With AM05, we obtain for Ni₃AgIn₄ in Im3̄m an atomic volume of 16 Å³ per atom.

Calculations on HgFe2Cl6 in P21/c with r2SCAN+U+rVV10 yield an atomic volume of 27 Å³ per atom.

With r2SCAN, we obtain for K₂PbO₃ in P6₃/mcm an atomic volume of 16 Å³ per atom. Experimentally, it has a volume of 15.87 Å³/atom (diffraction).

Calculations on FeIr₂Ge₄ in C2/m with r2SCAN yield an atomic volume of 17 Å³ per atom.

Calculations on HfZrSnO₅ in P2₁/c with r2SCAN+rVV10 yield an atomic volume of 13 Å³ per atom.

Calculations on Pu₂I₃F in C2/m with r2SCAN+rVV10 yield an atomic volume of 35 Å³ per atom.

With HSE06+D3, we obtain for Pb₇Ti₁₂SnO₃₂ in Cm an atomic volume of 13 Å³ per atom.

With PBEsol, we obtain for Nb₄Ru₅Cu in C2/m an atomic volume of 15 Å³ per atom.

With PET-MAD-S 1.6 (machine-learned potential), we obtain for ZrMoCN in R3m (at 3 GPa) an atomic volume of 11 Å³ per atom.

Calculations on C₃Br₆ in P1̄ with PET-OMAD-S+D3(BJ) (machine-learned potential) yield an atomic volume of 23 Å³ per atom.

Calculations on Mg3MnSe4 in P-43m with r2SCAN+rVV10 yield an atomic volume of 26 Å³ per atom.

With r2SCAN, we obtain for Pd₃Pt₄Sb in I4/mmm an atomic volume of 16 Å³ per atom.

Calculations on monoclinic BaBiO3 in C2/m with HSEsol yield an atomic volume of 16 Å³ per atom. When BaBiO3 (C2/m) is measured, the volume is 16.35 Å³/atom (diffraction).

With r2SCAN, we obtain for V4Mn3Ga in Pmmm an atomic volume of 14 Å³ per atom.

With r2SCAN, we obtain for Sc₄B₃Bi in P6̄m2 an atomic volume of 17 Å³ per atom.

Calculations on CoMn in Pm3̄m with PET-OMat-S (machine-learned potential) yield an atomic volume of 12 Å³ per atom.

With HSE06, we obtain for Mn2VO4 in C2/m (remark: not the ground state) an atomic volume of 12 Å³ per atom.

Calculations on MgAg2SiSe4 in I-42m with r2SCAN yield an atomic volume of 25 Å³ per atom.

With r2SCAN, we obtain for Ca₂Ni₄SnAs₃ in P4̄m2 an atomic volume of 17 Å³ per atom.

With PET-OMAD-S+D3(BJ) (machine-learned potential), we obtain for Sc₆WO₁₂ in R3̄ (+2.4% biaxial strain in the (0001) plane) an atomic volume of 11 Å³ per atom. As measured, unstrained Sc6WO12 (R-3) has a volume of 11.66 Å³/atom (diffraction).

With r2SCAN+rVV10, we obtain for Mg₂Cu in Fddd an atomic volume of 18 Å³ per atom. Measurements on it find a volume of 18.22 Å³/atom (diffraction).

Calculations on CaSiO₃ in Pbca with r2SCAN yield an atomic volume of 13 Å³ per atom. As measured, CaSiO3 (P-1) has a volume of 13.26 Å³/atom (diffraction).

Calculations on CaCuO₂ in Cmmm with r2SCAN+rVV10 yield an atomic volume of 11 Å³ per atom.

With rigid-ion Morse (force field), we obtain for ZnTiO₃ in R3̄ (R-3 order with 38% unlike pairs) an atomic volume of 10 Å³ per atom.

Calculations on orthorhombic ErP₅O₁₄ with r2SCAN yield an atomic volume of 12 Å³ per atom.

Calculations on Zr₂Pt₂GeSn in R3m with PET-OMAD-S (machine-learned potential) yield an atomic volume of 20 Å³ per atom.

Calculations on Ti2Si3 in Fmmm with PBEsol yield an atomic volume of 14 Å³ per atom.

Calculations on Sc₅SeS₄ in Immm (-1.5% uniaxial strain along [100]) with HSEsol yield an atomic volume of 17 Å³ per atom.

Calculations on MnIr₃Zn₂ in Cmmm with r2SCAN yield an atomic volume of 14 Å³ per atom.

Calculations on LaYO₃ in R3̄ with r2SCAN yield an atomic volume of 16 Å³ per atom.

Calculations on Sr2Mg(BO3)2 in R-3m with r2SCAN yield an atomic volume of 11 Å³ per atom. When Sr2Mg(BO3)2 (C2/m) is measured, the volume is 11.35 Å³/atom (113 K, diffraction).

Calculations on K₆ZnCdH₁₀ in I4̄2m (-2% biaxial strain in the (001) plane) with r2SCAN yield an atomic volume of 17 Å³ per atom.